Compound	Symmetry	Functional	Result
AsF6KPb	P3	r2SCAN+rVV10	theoretical bandgap 5.0 eV
β-AlIn0.25Ga0.75O3/β-Al0.25Ga1.75O3 on β-Ga2O3(010)	-	a dielectric-dependent hybrid + SOC	conduction band offset (second layer relative to the first layer) -0.361 eV; theoretical energy gap of the first layer 5.733 eV; theoretical energy gap of the second layer 5.240 eV
Ag3Br2F6Hf	C2/m	r2SCAN	Br NQCC (absolute value) 185 MHz; frequency of the uppermost Br NQR line 95.4 MHz
petedunnite (CaO6Si2Zn)	C2/c	a hybrid's calculation of manganese's light (HSE06 ΔSCF on r2SCAN+U's structure, scaled to measurement)	luminescence energy of divalent manganese 1.842 eV